Formula & Symmetry & Case & Theory & Remark & Result & experiment \\
\hline
C16H4Cl4N4 & P-1 & +0.5% biaxial strain in the (001) plane & r2SCAN+D3(BJ) & - & volume 12.5 Å³/atom & unstrained C16H4Cl4N4 (P-1): volume = 12.89 Å³/atom (296 K, diffraction) \\
MgZnO2 & Pmmn & at 12 GPa & r²SCAN & - & lattice constant a 2.943 Å; lattice constant b 4.152 Å; lattice constant c 5.873 Å; density 5.631 g/cm³; mean distance to the nearest neighbour 2.058 Å; shortest distance from Zn to its first shell of neighbours 2.076 Å & - \\
I-42m Cu2ZnGeS4(001) on Pnma CaTiO3(010) & - & - & r2SCAN+rVV10 & - & work of separation 0.92 J/m²; shortest distance across 1.92 Å; interface dipole -0.11 eV & - \\
Hf2GeN4 & #122 & +2.4% uniaxial strain parallel to [001] & PBEsol & - & lowest optical phonon at the zone centre (negative if imaginary) 75.43 cm⁻¹; mean electronic relative permittivity 7.713; long-wavelength refractive index (mean over directions) 2.777; birefringence (extraordinary less ordinary index) 0.136 & - \\
ScAu2 & #139 & - & PET-MAD (a learned potential that was trained on r2SCAN), at its own relaxed structure and not DFT's & - & volume 18.4 Å³/atom & - \\
Cs3TbAc2Se6 & #12 & - & r2SCAN+rVV10 & - & electron effective mass 0.52 m_e & - \\
glassy Ge35Te65 & - & - & r2SCAN with HSE06's shift & a learned potential made the glass & refractive index at 1550 nm 4.649 & - \\
LaFeC & #69 & - & r2SCAN+rVV10 & - & nearest neighbours (Fe–C) 1.99 Å; nearest neighbours (La–C) 2.78 Å & - \\
Na2Be2Ni7ScAl12O36 & #6 & - & r²SCAN & - & computed least direct gap 0.98 eV & - \\
Zn3SeS2 & #9 & zinc vacancy, Wyck. 4a, frac. coords. 0.02 0.24 0.5 & r2SCAN with HSE06 band edges & - & zero phonon line (electron capture at charge -1) 1.79 eV; relaxation energy (electron capture at charge -1) 0.49 eV; mean phonon energy (electron capture at charge -1) 20 meV; lower bound on the Huang Rhys factor (electron capture at charge -1) 24.2; classical barrier to nonradiative capture (electron capture at charge -1) 0.86 eV; emission peak if radiative (electron capture at charge -1) 1.30 eV & - \\
cesium metaphosphate (CsPO3) & #14 & - & Boltzmann equation in r2SCAN+rVV10 & - & share of the lattice thermal conductivity that is tunnelling between modes at 300 K by the Boltzmann equation in r2SCAN 9.46 %; ratio of the best direction's lattice thermal conductivity to the worst's at 300 K by the Boltzmann equation in r2SCAN 4.03; lattice thermal conductivity in its worst direction at 300 K by the Boltzmann equation in r2SCAN 0.88 W/(m K); mean width of the phonons, as a share of their frequency, at 300 K by the Boltzmann equation in r2SCAN 3.82 %; mean lattice thermal conductivity at 300 K by the Boltzmann equation in r2SCAN 1.92 W/(m K) & - \\
Na2Ba3PaS6 & C2/m & - & r2SCAN+rVV10 & - & field gradient Vzz (Na) 0.34 ×10²¹ V/m²; field gradient's asymmetry (Na) 0.43; quadrupole coupling size (Na) 0.867 MHz; highest NQR line (Na) 0.446 MHz & - \\
Tl2SiS3 & P-1 & electrons & HSE06+SOC & - & Seebeck coefficient at 900 K (doping 1e+18 per cm³) -709 μV/K; Seebeck coefficient at 900 K (doping 1e+19 per cm³) -510 μV/K; Seebeck coefficient at 900 K (doping 1e+20 per cm³) -313 μV/K; Seebeck coefficient at 900 K (doping 1e+21 per cm³) -123 μV/K & - \\
Sc4S3 & #65 & - & r²SCAN & - & volume 19.2 Å³/atom & - \\
Ca2In8Sn & #65 & scandium atom occupying a calcium lattice site, 1/6 substitution & HISS & - & density of states within about 0.4 eV of the Fermi level 0.414 states/eV per atom & - \\
SmPd2Si2 & #139 & - & r²SCAN & - & mean Bader charge (Sm) 1.64 e; mean Bader charge (Pd) -0.81 e; mean Bader charge (Si) -0.01 e & - \\
Sr2ZrTe4 & Pbam & (011) surface, ending in Te over Sr & r2SCAN+rVV10 & - & computed gap at face 0.50 eV & - \\
Hf8C4N & #166 & - & r²SCAN & metallic, and in good metals electrons carry most of the heat & bulk over shear modulus 1.92; longitudinal sound speed 4.73 km/s; transverse sound speed 2.63 km/s; mean sound speed 2.92 km/s; Debye temperature 353 K; minimum lattice thermal conductivity 0.91 W/(m K) & - \\
ordered Ba0.25Ca0.75S & #65 & - & DSH & - & computed band gap 3.99 eV & - \\
C11H21NO4 & #4 & - & r2SCAN+rVV10 & - & energy above hull 119 meV/atom; cohesive energy 4.41 eV/atom; density 1.35 g/cm³ & - \\
Bi2Si3O9 & #176 & - & SevenNet-0+D3(BJ) (machine-learned potential) & - & volume 13.8 Å³/atom & - \\
LaIrCu & #187 & - & GAM & doubtful: it relaxed to a cell whose proportions differ from the given one's by over 8% & bulk modulus 77 GPa & - \\
cubic TmAu(111) on top of trigonal SrMg2As2(0001) & - & - & r2SCAN+rVV10 & - & shortest distance across 2.64 Å; interface dipole -0.13 eV & - \\
HfCu2 & P6/mmm & (11-20) surface, 6.3 Å film & HSE03 & doubtful: it includes the strain energy of another functional's geometry & surface energy 1.95 J/m2 & - \\
Sc2Hf5ZrN8 & I4/mmm & -3% biaxial strain in the (110) plane, other dimensions held & r²SCAN & - & mean distance to the nearest neighbour 2.183 Å; shortest distance from Sc to its first shell of neighbours 2.190 Å; longest distance from Sc to its first shell of neighbours 2.258 Å & - \\
PdPtSb6 & #12 & - & r2SCAN+rVV10 & - & mean Bader basin volume (Pd) 20.2 Å³; mean Bader basin volume (Pt) 23.7 Å³; mean Bader basin volume (Sb) 27.7 Å³ & - \\
Nb14RhSn & Cmmm & - & r²SCAN & - & resistivity times mean free path along worst axis 17.5 ×10⁻¹⁶ Ω m² & - \\
MnPuF6·3H2O & #9 & - & r2SCAN+U & - & nearest neighbours (O–H) 0.97 Å; nearest neighbours (H–F) 1.65 Å; nearest neighbours (Mn–F) 2.06 Å; nearest neighbours (Pu–F) 2.23 Å & - \\
kyawthuite (BiSbO4) & C2/c & electrons & r2SCAN+SOC & - & Seebeck coefficient at 900 K (doping 1e+18 per cm³) -650 μV/K; Seebeck coefficient at 900 K (doping 1e+19 per cm³) -452 μV/K; Seebeck coefficient at 900 K (doping 1e+20 per cm³) -257 μV/K; Seebeck coefficient at 900 K (doping 1e+21 per cm³) -88 μV/K & - \\
HfSeTe & #8 & antimony atom occupying a tellurium lattice site (site 4 of 5), 1/10 substitution & HSE06+D3(BJ) & - & density of states within about 0.4 eV of the Fermi level 0.141 states/eV per atom & - \\
AlSb & F-43m & interstitial Sb & r2SCAN+rVV10 with HSE06 band edges & further charges may be stable & unpaired electrons (charge +3) 0.00; unpaired electrons (charge +1) 0.00; unpaired electrons (charge 0) 1; unpaired electrons (charge -1) 0.00 & - \\
CaPS3 & #148 & - & PET-OMAD-S+D3(BJ) (machine-learned potential) & - & bulk modulus 33 GPa & - \\